DFT results

r2SCAN meta-GGA gives CaMg2In9 (P4/mmm) a bulk modulus B0 of 44 GPa.

HSE06+D3 predicts that thiophosphoryl fluoride (Pmn21, No. 31) (remark: doubtful: two programs disagree under rVV10) has a lattice constant a of 6.821 Å and a c-axis lattice parameter of 4.850 Å.

r2SCAN meta-GGA predicts that Zr3Zn (Pmma, No. 51) has a density of states at the Fermi level of 0.73 per eV per atom.

r2SCAN meta-GGA gives Sr2ScPt4Al3 (P-4m2, No. 115) an imaginary part of the interband dielectric function at 3 eV of 7.9 and an imaginary part of the interband dielectric function at 5 eV of 5.2.

HSE06 hybrid DFT gives O on F's site in alpha-AlF3 (R-3c) a free-to-bound emission linewidth at room temperature (electron capture in charge state 0) of 0.96 eV.

r2SCAN meta-GGA gives ordered Mg0.5Zn1.5Ni (P6/mmm, No. 191) a lightness (L*) of 77, a CIE a* of -1, a b* value of 0.00 and a C* (CIELAB color) of 1.

BEEF-vdW gives Ba2InSi3 (Cm, No. 8) (remark: doubtful: it includes the strain energy of another functional's geometry) a formation energy from the elements of -0.3 eV per atom.

r2SCAN+rVV10 with HSE06 band edges gives the tetragonal Ga2AsP(100) [zincblende (110)]/cubic antiperovskite Ca3PN(110) heterojunction a valence band offset (film relative to the substrate) of -1.04 eV and a conduction band offset (film relative to the substrate) of -0.90 eV.

When MoN (P63mc) is measured, the shear modulus is 190 GPa (ultrasonic sound velocities). When MoN (hexagonal delta, P63mc) is measured, the bulk modulus is 335 GPa (powder, synchrotron XRD in diamond-anvil cell). When MoN (hexagonal) is measured, the density is 9.2 g/cm³ (298 K). r2SCAN meta-GGA predicts that MoN (Pm-3m) has a modulus of rigidity (G) of 208 GPa, a Young's modulus of elasticity of 516 GPa, a Poisson ratio of 0.24, a ρ of 7.98 g cm⁻³, an inverse volume compressibility of 333 GPa and a universal anisotropy factor AU of 0.57.

TM predicts that Ti3VC2P2 (P-6m2, No. 187) (P-6m2 configuration, 20% heteroatomic pairs) (remark: doubtful: it includes the strain energy of another functional's geometry) has a formation energy from the elements of -1.0 eV per atom.

r2SCAN meta-GGA predicts that Sc3Cu2Zn (P4/mmm, No. 123) has a min. optical phonon freq. at Γ (imag. as negative) of 104.1 cm-1.

r2SCAN+U predicts that EuCuP2O7 (P-1) has a magnetic polarization J of 0.55 T and a spin polarization P at the Fermi energy of 100 %.

HSE06 hybrid DFT predicts that the (110) surface of DyPtSb (F-43m) (ending in DyPtSb over DyPtSb, from the bulk band edges) (remark: 4f levels left out) has an E_vac − E_CBM of 3.0 eV.

r2SCAN+rVV10 predicts that the (001) surface plane of AuSbTe (C2/c, No. 15) (Sb-terminated, with Au beneath) has a Sb surface-atom displacement along the outward normal, referenced to the slab center of -0.29 Å.

r2SCAN meta-GGA gives Y5In (Cm, No. 8) a max. atomic-sphere spin moment ms of 0.25 μB.

r2SCAN meta-GGA gives In8Ga6Sn (R-3) a mean Bader atomic volume of indium of 25.4 Å^3, a mean Bader atomic volume of gallium of 21.1 Å^3 and a mean Bader atomic volume of tin of 28.4 Å^3.

r2SCAN meta-GGA gives Sc2W2C3 (C2/m, No. 12) a formation energy from the elements of -0.5 eV per atom.

r2SCAN meta-GGA predicts that UZr2TaC4 (R3m, No. 160) has a degree of elongation of the equilibrium particle shape of 1.03, an ECS flatness of 1, a relative area of the most exposed facet family in the Wulff construction of 100 %, an area-averaged γ of the equilibrium crystal shape (ECS) of 1.60 J m⁻², an E_form (5 nm NP) of -0.578 eV per atom and a particle sphericity from the Wulff construction of 0.81.

HSE06 hybrid DFT predicts that Sn3Si2Ge4C3 (Cm, No. 8) has an electronic DOS in a window of about ±0.4 eV centered on the Fermi energy of 0.025 states/eV per atom and an enthalpy of mixing ΔH_mix from the R3m end members SnGe2C and SnSi2C of -35.58 meV atom⁻¹.

r2SCAN and r2SCAN+rVV10 predicts that BaAs (P-62m, No. 189) has a static k value of 13.

r2SCAN meta-GGA predicts that Sc8Se3S4 (C2/m) has a bulk modulus B0 of 88 GPa.

r2SCAN with the coupling to phonons gives Zr6C2N (P42/mnm, No. 136) a γ (r2SCAN, with SOC correction if any) of 23.27 mJ/(mol K²).

MACE-MPA-0 (machine-learned potential) predicts that CrTa4NbB6 (P2/m, No. 10) has a V/N of 12 Å³ per atom.

In experiments on Mn3Si (Fm-3m), the ordered moment is 1.72 μB (DO3, for Mn, B site). PBE+D3 predicts that Mn3Si (Fm-3m) has a spin magnetic moment of Mn of 2.02 μB.